Na3VSiO4(BO3) (P21/m, No. 11) was studied in r2SCAN+U, where its b-axis hole effective mass equals 6.8 m_0.
Within r2SCAN+rVV10 shifted to the HSE06 gap, Rb2TcOCl5 (I4mm, No. 107) is found to have a n_⊥c (λ = 589 nm) of 1.90 and a real part of the refractive index for E ∥ c at 589 nm of 2.00.
Within LDA, MgIrCuZn (Pmmm) is found to have a DOS within ~0.2 eV of E_F of 0.284 states/eV per atom and an average v_F of 6.811 10⁵ m/s.
Ge vacancy in Sr3GeO5 (P4/ncc) was studied in HSE06 (remark: further charges may be stable), where its transition level ε(2+/0) measured from the VBM equals 0.65 eV, its transition level ε(2+/0) measured down from the CBM equals 3.97 eV, its transition level ε(0/2−) measured from the VBM equals 2.06 eV, its transition level ε(0/2−) measured down from the CBM equals 2.57 eV, its transition level ε(2−/4−) measured from the VBM equals 2.64 eV and its transition level ε(2−/4−) measured down from the CBM equals 1.98 eV.
Within r2SCAN with HSE06 band edges, Cu on Mg's site in LiMg2RuH7 (P63/mmc) (remark: further charges may be stable) is found to have a transition level ε(3+/1+) measured from the VBM of 1.15 eV, a transition level ε(3+/1+) measured down from the CBM of 3.40 eV, a transition level ε(1+/1−) measured from the VBM of 2.52 eV and a transition level ε(1+/1−) measured down from the CBM of 2.02 eV.
Within v2-sregTM, Cu2SnSiO6 (Pmm2, No. 25) (remark: not the ground state) is found to have a magnetic moment of 0.20 μB/atom.
MnGaAm2O6 (P21/c, No. 14) was studied in r2SCAN+U, where its magnetic moment equals 0.80 μB/atom.
molybdenum mononitride (MoN) (P63/mmc, No. 194) (+0.5% strain applied along the [0001] axis) was studied in LDA (VWN), where its DOS within ~0.2 eV of E_F equals 0.389 states/eV per atom.
Within PBEsol, K3AgBr2 (I4/mmm, No. 139) is found to have a conduction-band effective mass of 0.49 m_0.
Cs2Li3At5 (C2/m, No. 12) (+1.2% isotropic strain within the (100) plane) was studied in HISS+SOC, where its calculated electronic band gap equals 3.10 eV.
Within LDA, a Hg2ZnSTe2(100) slab (I-4m2, No. 119) (10.9-Å-thick slab) is found to have a surface IP of 5.21 eV.
Mg8Hg7RhSe8S8 (R3m, No. 160) was studied in r2SCAN+rVV10, where its magnetic moment equals 0.00 μB/atom.
Tm2CuB4O10 (P21/c, No. 14) was studied in r2SCAN+U, where its local magnetic moment on Cu excluding 4f moments equals 0.71 μ_B.
Within HSE06, chalcopyrite magnesium silicon arsenide is found to have a calculated minimum direct energy gap of 1.82 eV, a calculated E_g (with SOC) of 1.77 eV, a crystallographic density D_x of 3.59 g/cm³ and a ΔE vs. competing phases of -13 meV atom⁻¹. In the lab, it shows a band gap of 1.83 eV.
ortho-II YBCO6.5 was studied in r2SCAN, where its average net Bader charge per Ba atom equals 1.54 e, its average net Bader charge per Y atom equals 2.24 e, its average net Bader charge per Cu atom equals 0.98 e and its average net Bader charge per O atom equals -1.27 e.
K2Au3 (Immm, No. 71) was studied in r2SCAN, where its V_zz at the K nucleus equals -1.69 ×10²¹ V/m², its K quadrupolar asymmetry parameter η_Q equals 0.42, its unsigned quadrupole coupling constant (QCC) of K equals 2.47 MHz and its position of the highest-frequency peak in the potassium NQR spectrum equals 1.27 MHz.
Sr3LaMnCrO8 (Amm2, No. 38) was studied in r2SCAN+U, where its average net Bader charge per Sr atom equals 1.59 e, its average net Bader charge per La atom equals 2.10 e, its average net Bader charge per Mn atom equals 1.99 e, its average net Bader charge per Cr atom equals 1.85 e and its average net Bader charge per O atom equals -1.34 e.
Fe4CoAl2 (R-3m, No. 166) was studied in r2SCAN, where its formation enthalpy equals -0.21 eV per atom.
Within r2SCAN, SrFe2OS2 (Pmmn) is found to have an unsigned quadrupole coupling constant (QCC) of S of 5.76 MHz and a position of the highest-frequency peak in the sulfur NQR spectrum of 3.04 MHz.
The (110) surface of HfV2WN2 (P4mm) (4.3 Å film) was studied in PBEsol+DMFT, where its largest lasting magnetic moment of any d shell in the paramagnetic regime equals 0.622 μ_B, its largest instantaneous d-electron local moment equals 1.964 μ_B and its effective mass enhancement equals 1.464.
Within r2SCAN, Mn2Fe4Al2C (P4/mmm, No. 123) is found to have a Re(ε) at 633 nm of -1.9 and an ε_2 at 633 nm of 21.
Ti2VSiP5 (C2/m, No. 12) was studied in r2SCAN+rVV10, where its formation enthalpy equals -0.59 eV per atom.
Within WC, KLiSeO4 (F-43m, No. 216) (remark: doubtful) is found to have a directional harmonic mean hole mass ⟨1/m_h*⟩⁻¹ of 2.422 m_0.
Within r2SCAN, NbRh2Zn (Pmmn, No. 59) is found to have a Re(ε) at 633 nm of 8.3 and an ε_2 at 633 nm of 30.